Computed values

When KSbS2 in C2/c (temperature: 300) is calculated with Boltzmann equation in PET-MAD, on a structure that the potential relaxed and DFT didn't, the MLIP-BTE ⟨κ_lat⟩ at room temperature is 1.22 W/mK, the largest eigenvalue of the κl tensor at room temperature (MLIP + BTE) is 1.69 W/mK, the κL along the lowest-κ direction at room temperature (MLIP, BTE) is 0.88 W/mK, the κph anisotropy ratio (max/min, 300 K, MLFF + BTE) is 1.93, the average isotopically pure lattice thermal conductivity at room temperature (BTE, machine-learning potential) is 1.22 W/mK and the MLIP-predicted mean relative line width of the phonon modes at room temperature from the Peierls-Boltzmann equation is 5.4 %. In the lab, it shows a thermal conductivity of 1.58 W/(m K) (300 K). We ran r2SCAN on Cr4Cs3O12 in R3 and found that its D_calc is 3.52 g/cm^3, its decomposition energy (negative if stable) is 13 meV atom⁻¹ and its atomization energy per atom is 4.73 eV per atom. When double perovskite La2LiO6Sb is calculated with r2SCAN, the D_calc is 6.48 g/cm^3, the decomposition energy (negative if stable) is -11 meV atom⁻¹ and the atomization energy per atom is 5.77 eV per atom. When NaLiSb2Te4 in R-3m is calculated with HSE06, the computed lowest direct bandgap is 1.33 eV. When AgHgLiMg in F-43m is calculated with isotropic Eliashberg theory in PBEsol, the Tc (isotropic Migdal–Eliashberg) is 0.2 K. We ran r2SCAN+rVV10 on Br6GeMgRb2 in P2_1 and found that its D_calc is 3.99 g/cm^3, its decomposition energy (negative if stable) is 26 meV atom⁻¹ and its atomization energy per atom is 3.14 eV per atom. When AgBaBi in P6_3/mmc is calculated with HSE06, the D_calc is 7.48 g/cm^3 and the decomposition energy (negative if stable) is -108 meV atom⁻¹. We ran r2SCAN on ZrNb6 in R-3m and found that its total magnetic moment per atom is 0.00 μB/atom. When antifluorite Li2S (+3% biaxial strain in the (110) plane) is calculated with PBEsol (remark: doubtful), the mean atomic volume is 15.8 A^3/atom. In the lab, unstrained Li2S (Fm-3m) shows a volume of 15.62 Å³/atom (diffraction). When CrFe2GaGe2 in Cmmm is calculated with r2SCAN, the total magnetic moment per atom is 1.03 μB/atom. When MnSb2Yb in P4/nmm is calculated with r2SCAN, the largest local moment is 4.05 μ_B, the net magnetization is 0.00 T, the magnitude of the spin polarisation P at the Fermi energy is 0.0 % and the magnetic energy difference ΔE = E_other − EFM (lowest-energy other order) is -201 meV per magnetic atom. When MnSb2Yb (orthorhombic Pnma) is measured, the ordered moment is 3.17 μB (single crystal, for Mn, single-crystal neutron diffraction). When monoclinic-phase ZrO2 after incorporation of 1 carbon and 1 yttrium atoms and removal of 1 Zr (defect charge −1, structure no. 008243) is calculated with PBEsol, the ΔE vs. initial structure is 0.00 eV. We ran r2SCAN on C2SiTa in R3m and found that its ρλ perpendicular to the c-axis is 16.99 10⁻¹⁶ Ω m² and its ρλ product along [001] is 13.80 10⁻¹⁶ Ω m². We ran LDA on PbPt2Y in P6_3/mmc (compare: mixture) and found that its V0 (LDA) is 20.07 A^3/atom and its LDA formation energy is -0.793 eV per atom. When Mg5Sb2Si in R-3m is calculated with r2SCAN+rVV10, the D_calc is 3.39 g/cm^3, the decomposition energy (negative if stable) is 5 meV atom⁻¹ and the atomization energy per atom is 2.81 eV per atom. When MgSe2Zn in P6_3mc is calculated with LDA+U, the mean atomic volume is 23.5 A^3/atom.